We ran r2SCAN+rVV10 on rhombohedral GeSe and found that its calculated smallest direct band-gap energy Eg,dir is 0.52 eV. When GeSe (Pnma) is measured, the smallest direct gap is 1.15 eV (single crystal, room-temperature absorption).
We ran r2SCAN+D4 on monoclinic SbTeI (C2/m) and found that its average volume per atom is 36.3 Å³/atom. In the lab, it shows a volume of 34.63 Å³/atom (diffraction).